At the r2SCAN level, RhSrF$_{5}$ in C2/c shows an electrons per atom (filled shells, Rh 4d) of 7.0, a band centre from the valence band top (filled shells, Rh 4d) of -2.04 eV, an electrons per atom (filled shells, F 2p) of 5.6 and a band centre from the valence band top (filled shells, F 2p) of -4.29 eV. At the AFQMC, under hydrostatic pressure level, rock salt magnesium sulfide in Fm$\bar{3}$m (based on the r2SCAN crystal structure) (remark: in a supercell of 8 atoms, carried to the infinite crystal by the RPA) shows a bulk modulus of 82 GPa. As measured, it has a bulk modulus of 78.9 GPa (powder, high-pressure equation of state). According to B1WC, ordered BBr$_{0.5}$I$_{2.5}$ in Pm (under 6 GPa pressure) has a calculated band gap of 2.81 eV. According to r²SCAN+rVV10, a-Ca$_{16.1}$Si$_{15.3}$Al$_{8.8}$O$_{59.8}$ (remark: a learned potential made the glass) has a density of 2.76 g/cm³. At the r2SCAN level, Sc4Mo2In3C3 in C2/c shows a nearest neighbours (Mo–C) of 2.09 Å, a nearest neighbours (Sc–C) of 2.27 Å and a nearest neighbours (In–In) of 2.98 Å. At the r2SCAN level, Al$_{2}$La$_{3}$Si$_{4}$ in C2/m shows a states at the Fermi level per eV per atom of its element (La 5d) of 0.63, a states at the Fermi level per eV per atom of its element (La 4f) of 0.13, a states at the Fermi level per eV per atom of its element (Al 3p) of 0.24 and a states at the Fermi level per eV per atom of its element (Si 3p) of 0.19. At the the study of a defect in HSE06 (in r²SCAN's lattice) level, an interstitial Mn atom in Ho$_{3}$ONSe$_{2}$ in C2/m (remark: 4f levels left out) shows a defect's donor level by HSE06, below the conduction-band bottom of 0.30 eV, a defect's acceptor level by HSE06, above the valence-band top of 2.95 eV and a defect's deepest level by HSE06, from the nearer band edge of 0.79 eV. At the r2SCAN level, Sr$_{3}$Ge$_{5}$ in P$\bar{6}$2m shows a colour CIELAB (L*) of 71, a colour CIELAB (a*) of 1, a colour CIELAB (b*) of -4 and a colour CIELAB (C*) of 4. According to HSE06, a missing Sb atom in ScGeSbO$_{6}$ in P4$_{2}$nm has a transition level above valence band (+3/+2) of 0.22 eV, a transition level below conduction band (+3/+2) of 3.57 eV, a transition level above valence band (-1/-2) of 2.21 eV, a transition level below conduction band (-1/-2) of 1.58 eV, a transition level above valence band (-4/-5) of 2.53 eV and a transition level below conduction band (-4/-5) of 1.26 eV. At the r2SCAN level, rock-salt InSe in Fm-3m shows a formation energy of -0.55 eV/atom. Experimentally, InSe (phase not stated) has a formation enthalpy of -28 kcal/mol (298 K). According to r²SCAN with HSE06 band edges, a Cl substitutional on O in SnAl$_{4}$O$_{7}$ in Pmn2$_{1}$ (4b site (0.15, 0.2, 0.66), under growth conditions most favorable to the defect) (remark: further charges may be stable) has a formation energy with Fermi level at valence band top (charge +1) of -1.14 eV, a formation energy with Fermi level at valence band top (charge 0) of 2.62 eV and a formation energy with Fermi level at valence band top (charge -1) of 7.64 eV. According to r²SCAN+U, ZnCo$_{3}$P$_{4}$O$_{14}$ in P2$_{1}$/c has a mean Bader charge (Zn) of 1.48 e, a mean Bader charge (Co) of 1.49 e, a mean Bader charge (P) of 3.88 e and a mean Bader charge (O) of -1.53 e.